Computed values

compound  space group  system  lab value  method  remark  result
LaP2Ti  R-3m  -  -  SCAN+rVV10  -  electronic DOS in a window of about ±0.2 eV centered on the Fermi energy 0.535 states/eV per atom; average Fermi velocity 4.267 10⁵ m/s
CoRu4Ta2Ti3  P4mm  neutral Ti-site vacancy (next to 4 Co, 4 Ru, 1 Ta and 5 Ti), supercell size: 40 atoms  -  HSE06 hybrid DFT  -  electronic DOS in a window of about ±0.4 eV centered on the Fermi energy 0.549 states/eV per atom
GaGeInTe3  P3m1  -  -  SevenNet-0 (machine-learned potential)  -  lowest zone-center optical phonon frequency (negative if imaginary) 23.60 cm^-1
Hf3SbTa  C2/m  -  -  r2SCAN meta-GGA  -  magnitude of the Sb quadrupole coupling constant 139 MHz; highest nuclear quadrupole resonance frequency of antimony 41.6 MHz
CdZnTe2(100) (P-4m2) [zincblende (110)]/GaSb(110) (F-43m) heterojunction  -  -  -  r2SCAN+rVV10  not checked against measurements  band offset VBM(film) − VBM(substrate) -0.63 eV; band offset CBM(film) − CBM(substrate) 0.19 eV
Ce2Cu2O2TeSe  P4mm  -  -  r2SCAN meta-GGA  -  onset of opposite-spin states below the top of the valence band 0.75 eV; spin splitting between the conduction band edges 0.48 eV
CoRh2Se2O2  Imma  -  -  HSE06 hybrid DFT  -  calculated energy gap 0.0 eV
B2HfO6Ra  R-3c  -  -  r2SCAN shifted to the HSE06 gap  -  photon energy hν at the 1 per micron onset of direct absorption 6.99 eV; calculated absorption onset relative to the band gap 0.93 eV; photon energy hν at the 10 per micron onset of direct absorption 7.21 eV; direct absorption coefficient at 589 nm 0.00 per μm; ideal solar cell efficiency η (thickness L = 0.5 μm, direct absorption) 0.0 %
Al4Ba2InZn3  P-4m2  -  -  r2SCAN meta-GGA  -  real part of the dielectric function at 633 nm -1.4; absorptive part ε2 of the complex permittivity for 633 nm light 24
Heusler Co2GaMn  Fm-3m  uniaxial strain ∥ [110]: +1.6%  Co2GaMn (Fm-3m): highest zone-centre phonon 260 cm⁻¹ (film, room-temperature infrared reflectance and transmittance)  r2SCAN meta-GGA  without LO-TO splitting  top zone-centre optical mode 280 cm^-1
gamma-GeMg2O4  -  -  -  r2SCAN meta-GGA  -  first-neighbor distance r(Ge–O) 1.78 Å; first-neighbor distance r(Mg–O) 2.06 Å
K(110) coating on B-terminated HfB2(0001)  -  -  -  r2SCAN+rVV10  -  work of separation 1.95 J/m^2; work of adhesion Wad (at most 2γ_metal) 0.26 J/m^2; contact angle (CA) 0 degrees; interfacial separation 2.41 Å
LaMn12  I4/mmm  -  -  DFT (PBEsol)  doubtful  K0 190 GPa
CuGe12P3Si16  P1  -  -  r2SCAN meta-GGA  -  shear modulus μ 62 GPa; Young's modulus 149 GPa
AlCaO6ScSi  C2  calculated at 300 K  -  r2SCAN meta-GGA  -  κL along a in a single 100 nm grain 3.7 W/m·K; lattice thermal conductivity along the b axis within a single 100 nm grain 3.6 W/m·K; c-axis κph within one 100 nm crystallite 5.7 W/m·K
Ba4Cu2Sc2O9  Fmmm  -  -  r2SCAN meta-GGA  -  Pugh ratio (K/G) 2.16; longitudinal acoustic velocity 5.49 km/s; transverse elastic wave velocity vt 2.94 km/s; average acoustic velocity 3.28 km/s; Debye temperature 387 K; κph,min 0.99 W/m·K
Ta4SiP  P4/mcc  -  -  r2SCAN meta-GGA  -  lightness (L*) 77; CIELAB a* (+ red, − green) -1; color parameter b* 0.00; chroma C* 1
MgRh2Si  P4/mmm  -  -  r2SCAN meta-GGA  -  elastic stiffness constant C11 330 GPa; elastic stiffness constant C12 93.2 GPa; elastic stiffness constant C13 143 GPa; elastic stiffness constant C33 138 GPa; elastic stiffness constant C44 83.0 GPa; elastic stiffness constant C66 78.5 GPa
PtZn2Al6  Immm  -  -  r2SCAN meta-GGA  -  enthalpy of formation -0.3 eV/atom
CaCuBi  P63/mmc  neutral Bi vacancy, Bi-rich  -  r2SCAN+rVV10  -  unrelaxed defect formation energy 3.66 eV; total moment difference (final − initial) 0.0 μ_B
InIrO4  P21/c  at 600 K  -  r2SCAN meta-GGA  -  third-order anharmonic force in classically sampled thermal configurations as a percent of the harmonic force 19; 4ph percentage of the scattering rate of heat-carrying modes 10; tunnelling contribution as a percentage of thermal conductivity 4
Hf2Zn3  Cmcm  -  -  r2SCAN meta-GGA  -  real part of the dielectric function at 633 nm -1.0; absorptive part ε2 of the complex permittivity for 633 nm light 13
wurtzite-derived Mg2N3Sb  -  uniaxial strain ∥ [001]: -2.4%  -  DFT (PBEsol)  -  average volume per atom 13 Å3/atom
In4Mg2Te5  P-6m2  -  -  r2SCAN+rVV10  -  magnetic moment 0.0 μ_B/atom